Calculated properties

Calculations on Zn3Rh4Ti [I4/mmm] with DFT-r2SCAN yield a titanium 3d density of states at the Fermi energy per eV per titanium atom of 0.40, a rhodium 4d density of states at the Fermi energy per eV per rhodium atom of 0.49 and a zinc 3d density of states at the Fermi energy per eV per zinc atom of 0.022.

With DFT-r2SCAN, we obtain for Sc2Co3Si4 [Cmce] a volume of 13 Å³/atom.

Calculations on Fe2Mg3O5 [P-1] with r²SCAN+U shifted to the HSE06 gap yield a static refractive index n(0) of 1.91, a high-frequency relative permittivity of 3.64, a real refractive index (589 nm) of 1.95, a zero-frequency electronic birefringence Δn(0) of 0.051, a birefringence at a wavelength of 589 nm of 0.058 and a constringence of 28.

With DFT-PBEsol, we obtain for ZnCdMn2O4 [I-42m] (with the lattice vectors of Mg2CdZnO4) a minimum optical phonon frequency ω_min at the Γ point (imaginary modes negative) of 67.66 cm-1.

With DFT-r2SCAN, we obtain for wurtzite-derived Mg2SbN3 [Cmc21] a total (electronic + ionic) dielectric constant of 9.

With r²SCAN+rVV10, we obtain for AgLa2Te4 [P2_1/m] a volume of 31 Å³/atom.

With DFT-r2SCAN, we obtain for Ca4ZrN4 [P-1] a hull distance of 0.0 meV atom⁻¹, an E_coh of 5.01 eV atom⁻¹ and a mass per unit volume of 3.35 g/cc.

With DFT-HSE06, we obtain for InAg2TlSe4 [I-4] a calculated smallest direct band-gap energy E_g,dir of 0.41 eV, a calculated E_gap with SO coupling of 0.34 eV and a calculated smallest direct gap including spin–orbit coupling (SOC) of 0.34 eV.

With DFT-r2SCAN, we obtain for NiTe2 [Pa-3] a volume of 22 Å³/atom. Experimentally, NiTe2 (P-3m1) has a volume of 22.94 Å³/atom (diffraction).

Calculations on GaY2N3 [C2/c] with an optimally tuned hybrid (PBE-based, with a spin-orbit correction) yield a min. direct gap minus E_g (optimally tuned hybrid DFT) of 0.43 eV.

Calculations on C2H9Ag2N2S3Sb [Pc] with r²SCAN+rVV10 and r²SCAN (remark: signs depend on the cell's orientation) yield a piezoelectric charge coefficient d11 of 11.7 pC/N, a piezoelectric charge coefficient d12 of -5.4 pC/N, a piezoelectric charge coefficient d13 of 1.2 pC/N, a piezoelectric charge coefficient d15 of -2.7 pC/N, a piezoelectric charge coefficient d24 of -3.0 pC/N and a piezoelectric charge coefficient d26 of 4.4 pC/N.

With r²SCAN+rVV10, we obtain for TiSTe [P-3m1] (-1.5% biaxial strain in the (0001) plane) a strain component in the direction normal to (0001) of 0.853 %.

Calculations on HgC4N3H5Cl2 [P21/m] with r²SCAN+rVV10 yield a m*_DOS (electrons) of 1.1 mₑ, a 300 K effective density of conduction-band states N_C of 2.9e+19 per cm³, an energy separation between the two lowest conduction bands of 0.03 eV, an effective mass of holes of 1.7 mₑ, a hole density-of-states effective mass of 2.6 mₑ and a hole effective density of states (Nv) at 300 K of 1.1e+20 per cm³.

With DFT-r2SCAN, we obtain for RhSb in contact with AlAs(110) a specific interfacial energy of 0.55 J/m2.

With r²SCAN+rVV10, we obtain for Ta2Ni(101) on top of MgCN2(01-12) (remark: this method failed a lab check: work of separation) a work of separation per unit area of 1.11 J/m2.

Calculations on the neutral nitrogen vacancy (site 1 of 8) in Sc5Y3N8 [Pm] (32-atom simulation cell, with respect to the elemental phases) with DFT-HSE06 (remark: doubtful: it includes the strain energy of another functional's geometry) yield an E_f of 3.6 eV.

With r²SCAN+rVV10, we obtain for Fr3KH4 [Cmmm] a hull distance of 25 meV atom⁻¹, a mass per unit volume of 4.87 g/cc and a SOC-corrected formation energy of -0.227 eV atom⁻¹.

With DFT-r2SCAN, we obtain for RuAlCa2O6 [P4/mmm] a Néel temperature of 335 K, a T_MF of 556 K, a Curie–Weiss temperature of -528 K, a total magnon bandwidth W_mag of 118 meV, a spin-wave velocity v_sw (maximum) of 55 km/s and a lowest spin-wave speed c_min of 33 km/s.

With r²SCAN+rVV10, we obtain for the (11-2) facet of Ga2S5 [C2/m] (remark: perhaps lowered by a distortion) an E_surf of 0.2 J/m2.

Calculations on YBi2Cu2O4Se2 [I4/mmm] with r²SCAN+rVV10 yield an average linear CTE at 1000 K of 13.5 ppm/K and an average linear CTE at 1300 K of 13.5 ppm/K.

With HISS, we obtain for Ni5Co7 [Pmm2] (+3% [001] uniaxial strain) a magnetic moment per atom of 1.6 μB per atom.

With r²SCAN+rVV10, we obtain for C11H24N2O4 [P1] a mean Bader basin volume V_Bader of C of 7.6 Å^3, a mean Bader basin volume V_Bader of H of 5.7 Å^3, a mean Bader basin volume V_Bader of O of 15.8 Å^3 and a mean Bader basin volume V_Bader of N of 11.9 Å^3.

Calculations on Sn2CaGe [P4/mmm] with DFT-r2SCAN yield an average partial charge on calcium by Bader partitioning of 1.32 e, an average partial charge on tin by Bader partitioning of -0.35 e and an average partial charge on germanium by Bader partitioning of -0.62 e.

Calculations on OsThSi3 [I4mm] with DFT-r2SCAN yield a thorium 6d density of states at the Fermi energy per eV per thorium atom of 0.22, a thorium 5f density of states at the Fermi energy per eV per thorium atom of 0.24, an osmium 5d density of states at the Fermi energy per eV per osmium atom of 0.35 and a silicon 3p density of states at the Fermi energy per eV per silicon atom of 0.15.